| compound | symmetry | case | experiment | theory | remark | result |
|---|---|---|---|---|---|---|
| tetragonal VZrSi2 | P4/mmm | - | - | SevenNet-l3i5 (machine-learned potential) | - | lowest optical phonon at the zone centre (negative if imaginary) -97.02 cm⁻¹ |
| trigonal SiC | P3m1 | - | - | PET-OMat-S (machine-learned potential) | - | lowest optical phonon at the zone centre (negative if imaginary) 165.7 cm⁻¹ |
| L10 ZnPt | - | - | - | LDA | - | lowest optical phonon at the zone centre (negative if imaginary) 163.9 cm⁻¹ |
| Na3As-type Li3P | - | - | - | PET-OMat-S (machine-learned potential) | - | lowest optical phonon at the zone centre (negative if imaginary) 126.1 cm⁻¹ |
| wurtzite ZnO | P63mc | at 2 GPa | ZnO (P63mc) at ambient pressure: thermal conductivity = 54 W/(m K) (single crystal, along c, 300 K); ZnO (wurtzite, P63mc) at ambient pressure: thermal conductivity = 0.54 W/(cm K) (approximate value), thermal conductivity = 60 W/(m K) (in the basal plane) | PBEsol | - | lowest optical phonon at the zone centre (negative if imaginary) 92.48 cm⁻¹; mean lattice thermal conductivity at 300 K 46.55 W/(m K); lattice thermal conductivity across the c axis at 300 K 43.67 W/(m K); lattice thermal conductivity along the c axis at 300 K 52.31 W/(m K); mean lattice thermal conductivity at 300 K with a single isotope of each element 52.16 W/(m K) |
| rhombohedral ZnK4As2 | R-3m | - | - | LDA | - | lowest optical phonon at the zone centre (negative if imaginary) 37.06 cm⁻¹ |
| trigonal AlBaGeH | P3m1 | at 8 GPa | - | PBEsol | - | lowest optical phonon at the zone centre (negative if imaginary) 128.9 cm⁻¹ |
| TaVS5 | I4mm | - | - | PET-MAD-S 1.6 (machine-learned potential) | - | lowest optical phonon at the zone centre (negative if imaginary) -88.44 cm⁻¹ |
| L12 Pd3Ti | - | constrained to the TiZn3 lattice | - | PBEsol | - | lowest optical phonon at the zone centre (negative if imaginary) 147.0 cm⁻¹; electrons' mean free path at 300 K 45.09 nm |
| zinc blende BP | F-43m | -4.5% equibiaxial strain in (111) | unstrained BP (F-43m): thermal conductivity = 350 W/(m K) (300 K), thermal conductivity = 490 W/(m K) (295 K, time-domain thermoreflectance); unstrained BP (zincblende, F-43m): thermal conductivity = 4.6 W/(cm K) | PBEsol | - | lowest optical phonon at the zone centre (negative if imaginary) 849.5 cm⁻¹; mean lattice thermal conductivity at 300 K 726.6 W/(m K); lattice thermal conductivity across the c axis at 300 K 759.4 W/(m K); lattice thermal conductivity along the c axis at 300 K 661.1 W/(m K); mean lattice thermal conductivity at 300 K with a single isotope of each element 867.6 W/(m K) |
| CsCl-type GaRu | - | -1% equibiaxial strain in (110) | - | LDA | - | lowest optical phonon at the zone centre (negative if imaginary) 222.6 cm⁻¹ |
| TaMo5Pt2 | P-4m2 | - | - | PET-OMat-S (machine-learned potential) | - | lowest optical phonon at the zone centre (negative if imaginary) 72.72 cm⁻¹ |
| orthorhombic TiSiO4 | Cmmm | - | - | PBEsol | doubtful | lowest optical phonon at the zone centre (negative if imaginary) 109.4 cm⁻¹; mean electronic relative permittivity 5.744; long-wavelength refractive index (mean over directions) 2.397 |
| trigonal NiCuRu2 | P3m1 | - | - | MACE-MPA-0 (machine-learned potential) | - | lowest optical phonon at the zone centre (negative if imaginary) 95.34 cm⁻¹ |
| trigonal AlGaAs2 | P3m1 | ε_[0001] = +3.6%, uniaxial | unstrained Al0.5Ga0.5As (alloy, F-43m): thermal conductivity = 11 W/(m K) (alloy) | PBEsol | - | lowest optical phonon at the zone centre (negative if imaginary) 65.20 cm⁻¹; mean lattice thermal conductivity at 300 K 29.72 W/(m K); lattice thermal conductivity across the c axis at 300 K 32.31 W/(m K); lattice thermal conductivity along the c axis at 300 K 24.54 W/(m K); mean lattice thermal conductivity at 300 K with a single isotope of each element 30.14 W/(m K) |
| NaCl-type ScS | - | +3% equibiaxial strain in (111) | - | PET-MAD-S 1.6 (machine-learned potential) | - | lowest optical phonon at the zone centre (negative if imaginary) 297.5 cm⁻¹ |
| 2H-CuYO2 | P6_3/mmc | - | - | PBEsol | - | lowest optical phonon at the zone centre (negative if imaginary) 36.06 cm⁻¹; mean lattice thermal conductivity at 300 K 17.18 W/(m K); lattice thermal conductivity across the c axis at 300 K 16.11 W/(m K); mean lattice thermal conductivity at 300 K with a single isotope of each element 17.42 W/(m K) |
| 2H-NbLiS2 | P6_3/mmc | at 6 GPa | - | PBEsol | - | lowest optical phonon at the zone centre (negative if imaginary) 74.02 cm⁻¹; mean lattice thermal conductivity at 300 K 19.93 W/(m K); lattice thermal conductivity across the c axis at 300 K 25.60 W/(m K); lattice thermal conductivity along the c axis at 300 K 8.594 W/(m K); mean lattice thermal conductivity at 300 K with a single isotope of each element 20.44 W/(m K) |
| beta-Cu2BaS2 | - | - | - | PBEsol | - | lowest optical phonon at the zone centre (negative if imaginary) 77.70 cm⁻¹ |
| tetragonal In2Ni | I4/mcm | - | - | r²SCAN | - | lowest optical phonon at the zone centre (negative if imaginary) 65.70 cm⁻¹ |
| tetragonal GaYN2 | P-4m2 | at 5 GPa | - | PBEsol | - | lowest optical phonon at the zone centre (negative if imaginary) 161.7 cm⁻¹ |
| tetragonal IrCu | P4/mmm | - | - | PET-OMAD-S (machine-learned potential) | - | lowest optical phonon at the zone centre (negative if imaginary) 163.7 cm⁻¹ |
| tetragonal MoTiC | I-4m2 | - | - | PBEsol | - | lowest optical phonon at the zone centre (negative if imaginary) 161.6 cm⁻¹; resistivity from phonons at 300 K (in the basal plane) 42.70 μΩ cm; resistivity from phonons at 300 K (along c) 41.56 μΩ cm; electron-phonon coupling constant λ 0.380; electrons' mean free path at 300 K 3.863 nm |
| D022 TiAl3 | I4/mmm | -0.8% uniaxial strain along [001] | - | r²SCAN | - | lowest optical phonon at the zone centre (negative if imaginary) 209.6 cm⁻¹ |
| V3WO8 | P2/m | - | - | SevenNet-l3i5 (machine-learned potential) | doubtful: it relaxed to a cell whose proportions differ from the given one's by over 8% | lowest optical phonon at the zone centre (negative if imaginary) 82.88 cm⁻¹ |
| niccolite (NiAs) | - | at 5 GPa | - | PET-MAD-S 1.6 (machine-learned potential) | - | lowest optical phonon at the zone centre (negative if imaginary) 128.2 cm⁻¹ |
| rhombohedral InYN2 | R-3m | - | - | PBEsol | - | lowest optical phonon at the zone centre (negative if imaginary) 81.75 cm⁻¹ |
| zinc blende CdTe | F-43m | +2% equibiaxial strain in (001) | - | LDA | - | lowest optical phonon at the zone centre (negative if imaginary) 142.6 cm⁻¹ |
| B2 NiMn | Pm-3m | -2% biaxial strain in the (001) plane | - | MEAM (force field) | - | lowest optical phonon at the zone centre (negative if imaginary) 255.2 cm⁻¹ |
| Zr2N2S | P-3m1 | - | - | PBEsol | - | lowest optical phonon at the zone centre (negative if imaginary) 161.6 cm⁻¹; mean lattice thermal conductivity at 300 K 15.60 W/(m K); lattice thermal conductivity across the c axis at 300 K 18.65 W/(m K); lattice thermal conductivity along the c axis at 300 K 9.495 W/(m K); mean lattice thermal conductivity at 300 K with a single isotope of each element 16.42 W/(m K) |
| orthorhombic TaBiSr2O6 | Amm2 | - | - | MACE-MPA-0 (machine-learned potential) | - | lowest optical phonon at the zone centre (negative if imaginary) 53.85 cm⁻¹ |
| cubic In2Cd | Fm-3m | - | - | PET-OMAD-S (machine-learned potential) | - | lowest optical phonon at the zone centre (negative if imaginary) 88.52 cm⁻¹ |